{"formula": "rutile (titanium dioxide)", "case": "(001) in-plane biaxial strain of +0.5%", "xc": "DFT-r2SCAN", "static dielectric constant": 752, "observed": "unstrained TiO2 (rutile, P42/mnm): static permittivity 114 (pigment)"}
{"formula": "lithium tetrafluoroaluminate", "sg": "I4̄", "xc": "r²SCAN+rVV10", "static dielectric constant": 2}
{"formula": "SnGeO4", "sg": "Cmmm", "xc": "DFT-PBEsol", "remark": "doubtful", "static dielectric constant": 14}
{"formula": "SrAcAlO4", "sg": "Cmcm", "xc": "DFT-r2SCAN", "static dielectric constant": 19}
{"formula": "cubic aluminum nitride", "sg": "F4̄3m", "xc": "PBE+D4", "static dielectric constant": 8, "observed": "AlN (F-43m): static permittivity 8.07 (film, from the ellipsometric dielectric function)"}
{"formula": "NaRhTe₂", "sg": "R3̄m", "xc": "r²SCAN+rVV10", "static dielectric constant": 19}
{"formula": "t-hafnium oxide", "case": "(001) in-plane biaxial strain of +1.5%", "xc": "DFT (LDA)", "static dielectric constant": 88, "observed": "unstrained HfO2 (phase not stated): static permittivity 25 (298 K)"}
{"formula": "NaAuS", "sg": "Cmcm", "xc": "r²SCAN+rVV10", "static dielectric constant": 14}
{"formula": "NaLi₂Sb", "sg": "F4̄3m", "xc": "DFT-r2SCAN", "static dielectric constant": 39}
{"formula": "GaAl₂PAs₂", "sg": "Cm", "xc": "DFT-PBEsol", "static dielectric constant": 12}
{"formula": "pyrite-type CdS₂", "sg": "Pa3̄", "case": "uniaxially strained by +3% along [111]", "xc": "DFT-PBEsol", "static dielectric constant": 15}
{"formula": "Zn₄S₃Se", "sg": "P3m1", "xc": "DFT-PBEsol", "static dielectric constant": 9}
{"formula": "corundum-type indium oxide", "case": "(0001) in-plane biaxial strain of +3.6%", "xc": "DFT-PBE", "remark": "doubtful", "static dielectric constant": 17}
{"formula": "MgZn₂SSe₂", "sg": "I4̄m2", "xc": "DFT-PBEsol", "static dielectric constant": 9}
{"formula": "In₂ScN₃", "sg": "P3̄m1", "xc": "DFT-PBEsol", "remark": "doubtful", "static dielectric constant": 40}
{"formula": "Tl(IO3)3", "sg": "R-3", "xc": "r²SCAN+rVV10", "static dielectric constant": 15}